BiNi₂Se₃ (#164) | r2SCAN meta-GGA | hull distance 57 meV atom⁻¹ | cohesive energy E_c 3.50 eV/atom | N(E_F) 0.44 per eV per atom | bare electronic specific heat coefficient γ 6.24 mJ/(mol K²) | density ρ 7.76 g/cm³ | formation energy with SOC -0.296 eV/atom
V₆MoMn (#123) | r2SCAN meta-GGA | hull distance 45 meV atom⁻¹ | cohesive energy E_c 4.67 eV/atom | N(E_F) 1.11 per eV per atom | bare electronic specific heat coefficient γ 20.96 mJ/(mol K²) | density ρ 7.12 g/cm³
Ba₆PTe₂I₃ (#12) | r2SCAN+rVV10 | hull distance 0.0 meV atom⁻¹ | cohesive energy E_c 4.02 eV/atom | N(E_F) 0.39 per eV per atom | bare electronic specific heat coefficient γ 10.9 mJ/(mol K²) | density ρ 4.98 g/cm³ | formation energy with SOC -1.822 eV/atom
Sc₅Mg₂RuIr₂ (#127) | r2SCAN meta-GGA | hull distance 116 meV atom⁻¹ | cohesive energy E_c 4.96 eV/atom | N(E_F) 0.92 per eV per atom | bare electronic specific heat coefficient γ 21.7 mJ/(mol K²) | density ρ 6.25 g/cm³ | formation energy with SOC -0.536 eV/atom
RhAuZn₄ (#71) | r2SCAN meta-GGA | hull distance 73 meV atom⁻¹ | cohesive energy E_c 2.72 eV/atom | N(E_F) 0.23 per eV per atom | bare electronic specific heat coefficient γ 3.30 mJ/(mol K²) | density ρ 10.96 g/cm³ | formation energy with SOC -0.267 eV/atom
Sc₅Re₂₄ (#217) | r2SCAN meta-GGA | hull distance 0.0 meV atom⁻¹ | cohesive energy E_c 7.19 eV/atom | N(E_F) 0.46 per eV per atom | bare electronic specific heat coefficient γ 31.0 mJ/(mol K²) | density ρ 17.11 g/cm³ | formation energy with SOC -0.246 eV/atom
Hf₂Ir₅GaB₂ (#127) | r2SCAN meta-GGA | hull distance 32 meV atom⁻¹ | cohesive energy E_c 7.19 eV/atom | N(E_F) 0.29 per eV per atom | bare electronic specific heat coefficient γ 6.9 mJ/(mol K²) | density ρ 17.17 g/cm³ | formation energy with SOC -0.814 eV/atom
CoVSe4 (Pmn21) | r2SCAN+rVV10 | hull distance 21 meV atom⁻¹ | cohesive energy E_c 4.04 eV/atom | N(E_F) 0.28 per eV per atom | bare electronic specific heat coefficient γ 3.96 mJ/(mol K²) | density ρ 6.08 g/cm³
BaHf₂CuAs₄ (#63) | r2SCAN meta-GGA | hull distance 4 meV atom⁻¹ | cohesive energy E_c 4.72 eV/atom | N(E_F) 0.31 per eV per atom | bare electronic specific heat coefficient γ 5.76 mJ/(mol K²) | density ρ 7.80 g/cm³ | formation energy with SOC -0.956 eV/atom
V₂Fe₂Co (#63) | r2SCAN meta-GGA | hull distance 103 meV atom⁻¹ | cohesive energy E_c 4.74 eV/atom | N(E_F) 0.90 per eV per atom | bare electronic specific heat coefficient γ 10.60 mJ/(mol K²) | density ρ 7.50 g/cm³
YbRh₂SiP (#107) | r2SCAN meta-GGA | hull distance 0.0 meV atom⁻¹ | cohesive energy E_c 5.36 eV/atom | N(E_F) 0.60 per eV per atom | bare electronic specific heat coefficient γ 7.05 mJ/(mol K²) | density ρ 9.27 g/cm³ | formation energy with SOC -1.175 eV/atom
Ba₂InGe₂ (#12) | r2SCAN meta-GGA | hull distance 74 meV atom⁻¹ | cohesive energy E_c 3.45 eV/atom | N(E_F) 0.51 per eV per atom | bare electronic specific heat coefficient γ 6.00 mJ/(mol K²) | density ρ 5.50 g/cm³
YHfPt₄Si₂ (#38) | r2SCAN meta-GGA | hull distance 29 meV atom⁻¹ | cohesive energy E_c 6.47 eV/atom | N(E_F) 0.28 per eV per atom | bare electronic specific heat coefficient γ 5.20 mJ/(mol K²) | density ρ 13.85 g/cm³ | formation energy with SOC -1.136 eV/atom
Nb3Cr8Si8 (Pnma) | r2SCAN meta-GGA | hull distance 0.0 meV atom⁻¹ | cohesive energy E_c 4.83 eV/atom | N(E_F) 0.57 per eV per atom | bare electronic specific heat coefficient γ 25.7 mJ/(mol K²) | density ρ 6.03 g/cm³
TiNi₆Sn (#123) | r2SCAN meta-GGA | hull distance 4 meV atom⁻¹ | cohesive energy E_c 4.78 eV/atom | N(E_F) 0.29 per eV per atom | bare electronic specific heat coefficient γ 5.52 mJ/(mol K²) | density ρ 9.00 g/cm³ | formation energy with SOC -0.296 eV/atom
Zr₆In₂H (#225) | r2SCAN meta-GGA | hull distance 0.0 meV atom⁻¹ | cohesive energy E_c 4.96 eV/atom | N(E_F) 0.43 per eV per atom | bare electronic specific heat coefficient γ 9.09 mJ/(mol K²) | density ρ 7.19 g/cm³
Ca2RhAuN (P4/mmm) | r2SCAN meta-GGA | hull distance 0.0 meV atom⁻¹ | cohesive energy E_c 4.38 eV/atom | N(E_F) 0.35 per eV per atom | bare electronic specific heat coefficient γ 4.10 mJ/(mol K²) | density ρ 6.92 g/cm³ | formation energy with SOC -0.807 eV/atom
PdTe2 (P-3m1) | r2SCAN+rVV10 | hull distance 0.0 meV atom⁻¹ | cohesive energy E_c 3.50 eV/atom | N(E_F) 0.47 per eV per atom | bare electronic specific heat coefficient γ 3.33 mJ/(mol K²) | density ρ 8.18 g/cm³ | formation energy with SOC -0.344 eV/atom; vs measured: Sommerfeld coefficient = 6 mJ/(mol K²) (from 0.4 to 3 K, from the normal state's heat capacity, on a single crystal), density = 8.3 g/cm³ (Cd(OH)2 (C6) type, single crystal, X-ray density), formation enthalpy = -0.2617 eV/atom (298.15 K, solution calorimetry)
Au₃GaSn (#12) | r2SCAN meta-GGA | hull distance 44 meV atom⁻¹ | cohesive energy E_c 3.37 eV/atom | N(E_F) 0.32 per eV per atom | bare electronic specific heat coefficient γ 3.75 mJ/(mol K²) | density ρ 12.82 g/cm³ | formation energy with SOC -0.105 eV/atom
NbFeNi (#74) | r2SCAN meta-GGA | hull distance 64 meV atom⁻¹ | cohesive energy E_c 5.33 eV/atom | N(E_F) 1.27 per eV per atom | bare electronic specific heat coefficient γ 9.00 mJ/(mol K²) | density ρ 8.71 g/cm³
Ag₃CoBr₂Cl₆ (#2) | r2SCAN+U | hull distance 51 meV atom⁻¹ | N(E_F) 0.36 per eV per atom | bare electronic specific heat coefficient γ 10.1 mJ/(mol K²) | density ρ 4.23 g/cm³
La₅Sn₂C₂ (#55) | r2SCAN meta-GGA | hull distance 5 meV atom⁻¹ | cohesive energy E_c 5.24 eV/atom | N(E_F) 0.29 per eV per atom | bare electronic specific heat coefficient γ 6.21 mJ/(mol K²) | density ρ 6.21 g/cm³ | formation energy with SOC -0.642 eV/atom
Hf₂Au₆Ga (#12) | r2SCAN meta-GGA | hull distance 46 meV atom⁻¹ | cohesive energy E_c 4.44 eV/atom | N(E_F) 0.26 per eV per atom | bare electronic specific heat coefficient γ 5.58 mJ/(mol K²) | density ρ 16.47 g/cm³ | formation energy with SOC -0.452 eV/atom
ScZr3Sn2C2 (P3m1) | r2SCAN meta-GGA | hull distance 24 meV atom⁻¹ | cohesive energy E_c 6.22 eV/atom | N(E_F) 0.36 per eV per atom | bare electronic specific heat coefficient γ 6.72 mJ/(mol K²) | density ρ 6.65 g/cm³ | formation energy with SOC -0.864 eV/atom